{"compound": "Ni(UO2)2(PO4)2·12H2O", "space_group": "P-1", "method": "r²SCAN+U+rVV10", "45 component of the elastic stiffness tensor in Voigt notation [GPa]": 0.7, "46 component of the elastic stiffness tensor in Voigt notation [GPa]": -1.7, "56 component of the elastic stiffness tensor in Voigt notation [GPa]": 0.7}
{"compound": "CuGaSe2", "space_group": "#121", "method": "WC", "mean atomic volume [Å³/atom]": 22.9, "experiment": "CuGaSe2 (I-42d): volume = 21.76 Å³/atom (293 K, diffraction)"}